Calculated properties

Within PET-OMat-S+D3(BJ) (machine-learned potential), a 2D sheet of In2 Se4 Zn1 [P3m1] (1 ML) is found to have a cleavage energy E<sub>cl</sub> of 0.5 J m-2.
C<sub>13</sub>H<sub>16</sub>I<sub>2</sub>N<sub>4</sub>O [P-1] was studied in r²SCAN+rVV10, where its VB1–VB2 splitting equals 0.02 eV.
Within r²SCAN+rVV10, Cr1 S3 Sb1 [P2<sub>1</sub>/m] is found to have a site-averaged Cr spin moment (incl. induced contributions) of 3 Bohr magnetons.
NaCl(100) on Bi<sub>12</sub>SiO<sub>20</sub>(110) was studied in r²SCAN+rVV10, where its work of separation per unit area equals 0.293 J m-2, its shortest nearest-neighbor distance across the interface equals 2.38 angstrom and its interface dipole Δ equals 0.447 eV.
Within PET-OMat-S (machine-learned potential), Al3 Ti1 [P4/mmm] is found to have a formation enthalpy of -0.2 eV atom⁻¹. In experiments on Al3 Ti1 (I4/mmm), the formation enthalpy is -148 kJ/mol, or -0.383 eV per atom (at 298 K, by direct reaction calorimetry).
Within DFT-r2SCAN, Ca1 La1 Pd5 Sn2 [P4/mmm] is found to have an electric field gradient V<sub>zz</sub> at Ca of -0.91 ×10²¹ V/m², a calcium electric field gradient (EFG) asymmetry parameter of 0.00, an abs(C<sub>Q</sub>) for Ca of 0.899 MHz, a highest pure quadrupole resonance frequency of calcium of 0.193 MHz, an electric field gradient V<sub>zz</sub> at La of 2.95 ×10²¹ V/m² and a lanthanum electric field gradient (EFG) asymmetry parameter of 0.00.
C1 Mn1 Mo1 [P2/m] was studied in DFT-r2SCAN, where its atomic volume equals 12 Å³ per atom.
Within DFT-r2SCAN, In3 Mg1 Sc4 [Pmma] is found to have a magnetic moment of 0.0 μB/atom.
Within HSE06 with spin–orbit coupling, Ag1 Cu2 P1 Se4 [I-42m] is found to have an undoped Seebeck coefficient at 600 K of -558 μV K⁻¹ and an undoped Seebeck coefficient at 900 K of -312 μV K⁻¹.
Within DFT-PBEsol, Fe1 Li1 O6 Pb2 [R3] is found to have a formation enthalpy of -1.2 eV atom⁻¹.
Al1 Te1 [R-3m] (+0.75% biaxial strain parallel to (0001)) was studied in GW (G0W0 from PBEsol), where its computed minimum direct band gap equals 2.226 eV.
Within DFT-r2SCAN, zircon-type HoPO<sub>4</sub> (for T = 600 K) is found to have a 100 × F<sub>cubic</sub>/F<sub>harmonic</sub> at classical thermal displacements of 18, a 4ph percentage of the scattering rate of heat-carrying modes of 10 and a tunnelling contribution as a percentage of thermal conductivity of 5.
P1 Ru1 Sc1 [Pnma] (spin-orbit: if heavy) was studied in DFT-r2SCAN, where its r2SCAN resistivity of a square wire of width 8 nm at 300 K, including any spin-orbit correction equals 70.3 μΩ·cm.
Electrons as charge carriers in O14 Pt1 Si2 Sr8 [C2] was studied in r²SCAN with spin–orbit coupling, where its peak relaxation-time-normalized power factor at 300 K equals 9.9 ×10¹⁰ W/(m K² s), its peak relaxation-time-normalized power factor at 600 K equals 10 ×10¹⁰ W/(m K² s) and its peak relaxation-time-normalized power factor at 900 K equals 9.0 ×10¹⁰ W/(m K² s).
Within optB86b-vdW, Br1 Cl3 Lu2 S4 Sc2 [Fmm2] (remark: doubtful: it includes the strain energy of another functional's geometry) is found to have an E<sub>mix</sub> (ref. LuScS<sub>2</sub>Br<sub>2</sub> and LuScS<sub>2</sub>Cl<sub>2</sub>, both Pmm2) of 3.149 meV/atom.
Within SevenNet-l3i5 (machine-learned potential), Ba1 Cd1 In1 Pt2 [F222] is found to have a second-order elastic constant C<sub>44</sub> of 20.96 GPa, a ν<sub>H</sub> of 0.385, a polycrystalline P-wave velocity of 3.116 km/s, a v<sub>t</sub> (polycrystal) of 1.349 km/s and a Debye temperature from elastic constants of 155.5 K.